{"formula": "RbAgPuCl5", "sg": "C2/c, No. 15", "xc": "HSE06", "computed least direct gap [eV]": 3.50}
{"formula": "NiSnF4", "sg": "C2/c, No. 15", "xc": "HSE06", "computed least direct gap [eV]": 4.97, "computed band gap with spin-orbit coupling [eV]": 4.87}
{"formula": "CdP2", "sg": "Pna21", "xc": "HSE06", "computed least direct gap [eV]": 2.46, "computed band gap with spin-orbit coupling [eV]": 2.10, "experiment": "CdP2 (P43212): band gap = 2.02 eV (single crystal, 293 K); CdP2 (phase not stated): band gap = 2.02 eV"}
{"formula": "Mg2VCl6", "sg": "C2/m, No. 12", "xc": "r²SCAN+U+rVV10", "computed least direct gap [eV]": 3.50}
{"formula": "SnGeSe3", "sg": "P21/c, No. 14", "xc": "HSE06", "computed least direct gap [eV]": 1.72, "computed band gap with spin-orbit coupling [eV]": 1.45, "computed least direct gap with spin-orbit coupling [eV]": 1.71}
{"formula": "CaFe4(AsO4)2(SO4)4", "sg": "P-1, No. 2", "xc": "HSE06", "computed least direct gap [eV]": 3.81, "computed band gap with spin-orbit coupling [eV]": 3.77}
{"formula": "Al4Si3O12", "sg": "I-42d, No. 122", "xc": "HSE06", "computed least direct gap [eV]": 7.71, "density [g/cm³]": 3.60, "energy above competing phases [meV/atom]": 36}
{"formula": "KNaLaTaO5", "sg": "P4/nmm", "xc": "HSE06", "computed least direct gap [eV]": 5.21, "computed band gap with spin-orbit coupling [eV]": 5.15}
{"formula": "ordered Ga0.5Al0.5Cl2", "sg": "P21/c, No. 14", "xc": "HSE06", "computed least direct gap [eV]": 5.58, "density [g/cm³]": 2.15, "energy above competing phases [meV/atom]": -17}
{"formula": "TaRhCuGa", "sg": "F-43m, No. 216", "xc": "r²SCAN", "computed least direct gap [eV]": 1.04, "computed band gap with spin-orbit coupling [eV]": 0.00}
{"formula": "PtxPd1−xS (x = 0.25)", "sg": "P42/m, No. 84", "case": "substitutionally disordered alloy", "xc": "HSE06", "computed least direct gap [eV]": 1.20, "computed gap bowing [eV]": 0.21}
{"formula": "K2AcReO6", "sg": "Fm-3m, No. 225", "xc": "HSE06", "computed least direct gap [eV]": 3.04, "computed band gap with spin-orbit coupling [eV]": 2.99, "computed least direct gap with spin-orbit coupling [eV]": 3.01}
{"formula": "SrHfS3", "sg": "P21/m, No. 11", "xc": "HSE06", "computed least direct gap [eV]": 2.05, "computed band gap with spin-orbit coupling [eV]": 1.84, "computed least direct gap with spin-orbit coupling [eV]": 2.05}
{"formula": "NaSn(C2O4)F·H2O", "sg": "P-1, No. 2", "xc": "r²SCAN+rVV10", "computed least direct gap [eV]": 3.07, "computed band gap with spin-orbit coupling [eV]": 3.01}
{"formula": "In2TeS4", "sg": "I4/m, No. 87", "xc": "HSE06", "computed least direct gap [eV]": 2.71}
{"formula": "monoclinic NaSbS2", "sg": "C2/c, No. 15", "xc": "HSEsol", "computed least direct gap [eV]": 1.43, "experiment": "NaSbS2 (alloy, Fm-3m): smallest direct gap = 2.0 eV (film, optical absorption)"}